tetragonal PbTiO3 in #99, ε_biax = +1% in the (110) plane | GW (G₀W₀@HSE06) | calculated minimum direct energy gap 4.273 eV
2H-MoTe2 in #194 | LDA | calculated minimum direct energy gap 1.013 eV [experiment: smallest direct gap 1.06 eV (roughly, as the A exciton's energy, at an unstated temperature, by spectroscopic ellipsometry, on exfoliated multilayer flakes)]
ferroelectric orthorhombic ZrO2, [001], [010] shear strain component = +3.6% | ωB97X | calculated minimum direct energy gap 10.88 eV [experiment: unstrained ZrO2 (monoclinic, P21/c): smallest direct gap 5.3 eV (electron energy loss spectroscopy)]
PtTeO4 in #82 | M06-SX | calculated minimum direct energy gap 2.379 eV
HfSn3SSe7 in P3m1, -2.4% biaxial strain in the (0001) plane | HLE17 | calculated minimum direct energy gap 1.164 eV
HgZn2S2Se in #160, (11-20) face, 3.9 Å thick | vdW-DF3-opt1 | calculated minimum direct energy gap 2.185 eV
TiSi2C3 in #156, external pressure of 20 GPa | HSE06 | calculated minimum direct energy gap 2.011 eV
h-BN in #194, +1% uniaxial strain parallel to [1-100] | HSE06 | calculated minimum direct energy gap 4.775 eV [experiment: BN (hexagonal layered, P63/mmc): smallest direct gap 6.36 eV (film, 300 K, photocurrent excitation spectroscopy)]
Zn3P2O8 in #2 | B3PW91 | calculated minimum direct energy gap 5.720 eV
TiSOCl6 in #2, ε_biax = -3% in the (001) plane | HSEsol | calculated minimum direct energy gap 3.598 eV
gamma-P3N5 in Imm2, at 8 GPa | GLLB-SC | calculated minimum direct energy gap 5.588 eV
anatase TiO2 in I41/amd, +0.5% uniaxial strain along [110] | HSE06 | calculated minimum direct energy gap 3.968 eV [experiment: unstrained TiO2 (anatase, I41/amd): smallest direct gap 3.5 eV]
InGa6P4Sb3 in #8, +1.5% [010] uniaxial strain, lateral dimensions fixed | r2SCANh | calculated minimum direct energy gap 0.819 eV | median of the energy distribution of optical transitions 4.287 eV
AgRbSn2O3 in #166 | LDA | calculated minimum direct energy gap 0.355 eV
MgZn3S2Te2 in #160 | SCAN0 | calculated minimum direct energy gap 2.320 eV
anti-CdCl2-type Cs2O, ε_biax = -1.5% in the (0001) plane | LDA | calculated minimum direct energy gap 1.402 eV [experiment: unstrained Cs2O (R-3m): smallest direct gap 2.2 eV (powder, 4.2 K, optical absorption)]
Cs2KNaOI2 in #71, ε_biax = +2.4% in the (001) plane | B3LYP+SOC | calculated minimum direct energy gap 3.031 eV
Rb2YScS4 in #164, (11-20) face, 3.9 Å thick | LDA | calculated minimum direct energy gap 2.635 eV
CaAl2O4 in #11, ε_biax = +1.6% in the (001) plane | LDA | calculated minimum direct energy gap 5.094 eV
ordered Cd0.6Mg0.4Te in #119 | HSE06 | calculated minimum direct energy gap 2.145 eV [experiment: Cd0.6Mg0.4Te (alloy, F-43m): band gap 2.35 eV (film, 5 K)]
InCu3Se2 in #12 | N12 | calculated minimum direct energy gap 0.272 eV
KNa2YCl6 in #146, ε_biax = -1.5% in the (0001) plane | MN12-SX | calculated minimum direct energy gap 6.271 eV
HfZrSnSe6 in R-3 | HSE06+D3(BJ) | calculated minimum direct energy gap 1.095 eV
Ba2AlTaO6 in #225, constrained to the Sr2AlTaO6 lattice | QSGW | calculated minimum direct energy gap 6.407 eV